Formula & Symmetry & Case & Method & Remark & Result & measured \\
\hline
SrPd3B & I4mm & - & r2SCAN & - & ⟨ε2^inter⟩ (800–2500 nm) 20 & - \\
PdCuTe2Se2 & P2 & periodic 4/4 multilayer & HSE06 & - & mean atomic volume 23 Å3/atom & - \\
Cs3NbSe3Te & R3m & - & r²SCAN+D3(BJ) & - & directional harmonic mean hole mass ⟨1/mh*⟩⁻¹ 1.753 m₀; highest zone-center phonon frequency of the computed cell 318.3 cm⁻¹ & - \\
Cu2InBSe4 & I-4 & - & r²SCAN + spin-orbit coupling & The undoped crystal's own electrons and holes change the coefficient by 10 μV/K or more up to 10¹⁸ per cm³ at 900 K, and the second set's often at heavier doping and lower temperature too. Those values hang on the gap, and on giving electrons and holes the same relaxation time. r2SCAN usually makes a gap too narrow. HSE06 gives these bands a gap of 1.63 eV & Seebeck coefficient S (undoped, DOS scattering, 600 K) -716 uV/K; Seebeck coefficient S (undoped, DOS scattering, 900 K) -449 uV/K & - \\
TiFeNi6 & P4/mmm & - & r2SCAN & - & bulk modulus B 213 GPa & - \\
(201)-oriented Fe5B2 surface & C2/c & - & r²SCAN+rVV10 & - & workfunction 4.7 eV & - \\
Cu4Al & I4/m & - & r2SCAN & - & plasma frequency ωp 8.55 eV; vF,rms 11.0 ×10⁵ m/s; ρλ 7.67 ×10⁻¹⁶ Ω m²; lowest plasma frequency ωp 8.54 eV; highest plasma frequency ωp in any direction 8.56 eV; best-axis ρλ 7.67 ×10⁻¹⁶ Ω m² & - \\
NbZr3C4 & Pmmm & - & PBEsol & - & Debye temperature (elastic) 736.6 K & - \\
Y2ZnO4 & C2/m & interstitial hydrogen atom & DD-RSH-CAM & - & transition level ε(-1/+1) measured from the VBM 4.00 eV; transition level ε(-1/+1) measured down from the CBM 2.02 eV & - \\
CeO2(111)/Th3N4(0001) junction & - & - & r²SCAN+rVV10 & - & interfacial work of separation 2.50 J m-2; shortest distance across the interface 2.31 Å; dipole potential step across the interface 0.38 eV & - \\
TlYbSe2 & P6_3/mmc & - & r2SCAN & 4f levels left out & directional harmonic mean hole mass ⟨1/mh*⟩⁻¹ 0.283 m₀ & - \\
SrTeSe2 & Pm & - & r²SCAN+rVV10 & - & lightness (L*) 67; CIE a* 0.00; b* -1; metric chroma C*ab 1 & - \\
W2Pd3Pt4 & C2/m & - & r2SCAN & - & Im ε_inter at ħω = 0.5 eV 37; Im ε_inter at ħω = 0.75 eV 40; Im ε_inter at ħω = 1 eV 47; Im ε_inter at ħω = 1.25 eV 45; Im ε_inter at ħω = 1.5 eV 39; Im ε_inter at ħω = 2 eV 35 & - \\
SmY3V4O16 & C222 & - & r²SCAN shifted to the HSE06 gap & 4f levels left out & direct optical absorption onset E_onset at 1 μm⁻¹ 4.84 eV; theoretical absorption threshold measured from the band-gap energy 0.35 eV; direct optical absorption onset E_onset at 10 μm⁻¹ 5.23 eV; absorption coefficient at 589 nm from direct transitions 0.00 per μm; photovoltaic efficiency limit of a 0.5 μm film from direct optical transitions 0.0 % & - \\
NiCu2Al2 & C2/c & - & r2SCAN & - & Im ε_inter at ħω = 3 eV 16; Im ε_inter at ħω = 5 eV 9.3 & - \\
CsCuCrTeSe2 & P2_1/m & - & r²SCAN+rVV10 & - & average Bader charge of Cs 0.78 e; average Bader charge of Cu 0.26 e; average Bader charge of Cr 1.23 e; average Bader charge of Te -0.48 e; average Bader charge of Se -0.89 e & - \\
copper bismuth oxide (Bi2CuO4) & I4/mmm & - & r2SCAN & - & antiferromagnetic-to-paramagnetic transition temperature 142 K; mean-field critical temperature 337 K; Curie-Weiss temperature θCW -335 K; magnon energy bandwidth 494 meV; maximum spin wave speed c_max 130 km s⁻¹ & Bi2CuO4 (P4/ncc): Néel temperature = 44 K \\
(10-10)-oriented Li4Ba surface & P6_3/mmc & terminated by 2 Ba over 4 Li & r2SCAN & - & surface energy σ 0.5 J m-2 & - \\
davemaoite (calcium metasilicate) & Pm-3m & - & r²SCAN+D3(BJ) & - & mean atomic volume 9 Å3/atom & CaSiO3 (P-1): volume = 13.26 Å³/atom (diffraction) \\
Ni5Sn & Cmmm & under biaxial strain of +3% in the (001) plane, other dimensions fixed & r2SCAN & - & average nearest-neighbour interatomic distance 2.519 Å; distance from nickel to the closest atom in its first coordination shell 2.465 Å; longest Ni bond length in the first coordination shell 2.694 Å & - \\
double perovskite Sr2LuIrO6 & - & for T = 300 K & r2SCAN & - & third-order anharmonic force in classically sampled thermal configurations as a percent of the harmonic force 15; percentage contribution of four-phonon processes to the scattering of heat-carrying phonons 7; percentage contribution of tunneling to thermal conductivity 10 & - \\
MnAuNbS4 & P2/m & - & r²SCAN+rVV10 & - & formation energy -0.8 eV atom⁻¹ & - \\
C4H6CdN8S2 & P21/c & - & r²SCAN+rVV10 & - & NN C–H separation 1.09 Å; distance between nearest nitrogen atoms 1.29 Å; NN C–N separation 1.34 Å; NN C–S separation 1.72 Å; NN Cd–N separation 2.45 Å & - \\
o-zirconium(IV) nitride & - & oxygen-for-nitrogen substitution, Wyckoff 4c, x = 0.01, y = 0.25, z = 0.77 & HSE06 & further charges may be stable & transition level ε(0/+1) measured from the VBM 1.98 eV; transition level ε(0/+1) measured down from the CBM 0.00 eV & - \\
C4H5CdN2O4P & P2_1/c & - & r²SCAN+rVV10 & - & linear pressure coefficient of Eg -76.0 meV/GPa; theoretical volume deformation potential of the band gap aV 1.96 eV; theoretical volume deformation potential of the minimum direct band gap 1.85 eV; bulk modulus 25.8 GPa & - \\
Zn2InSbO6 & R3 & at 600 K & r2SCAN & - & lattice contribution to the thermal conductivity 2.8 W m-1 K-1; isotopically pure κph 2.8 W m-1 K-1; κL at 100 nm grain size 2.3 W m-1 K-1; phonon thermal diffusivity 0.81 mm²/s; ρc_v 3.40 MJ/(m³ K); mode-heat-capacity-weighted average anharmonic linewidth as a percentage of frequency 5.9 & - \\
RbNaCrSe2 & P21/m & - & r²SCAN+rVV10 & - & net spin moment 0.0 μB/atom & - \\
GdGaO3 & Pnma & - & r2SCAN & - & theoretical energy band gap 4.6 eV & - \\
HZO (HfZrO4) & Cmmm & interstitial hydrogen atom, defect formation energy minimized over growth conditions & r²SCAN with HSE06 band edges & further charges may be stable & formation energy for EF in the middle of the band gap 0.71 eV & - \\
silver metaphosphate (AgPO3) & P2_1/c & - & r2SCAN & - & bulk modulus B 50 GPa & - \\
Ta7Nb2Pd & P-1 & - & r2SCAN & - & plasma frequency ωp 4.93 eV; vF,rms 4.19 ×10⁵ m/s; ρλ 9.08 ×10⁻¹⁶ Ω m²; lowest plasma frequency ωp 3.68 eV; highest plasma frequency ωp in any direction 6.24 eV; best-axis ρλ 5.76 ×10⁻¹⁶ Ω m² & - \\
Ba4TaP4 & P4_2/nmc & - & r²SCAN+rVV10 & metallic, and in good metals electrons carry most of the heat & bulk-to-shear modulus ratio 2.51; longitudinal acoustic velocity 3.70 km s⁻¹; speed of sound (transverse waves) 1.89 km s⁻¹; average sound velocity 2.12 km s⁻¹; Debye temperature 198 K; lower limit of lattice thermal conductivity 0.41 W m-1 K-1 & - \\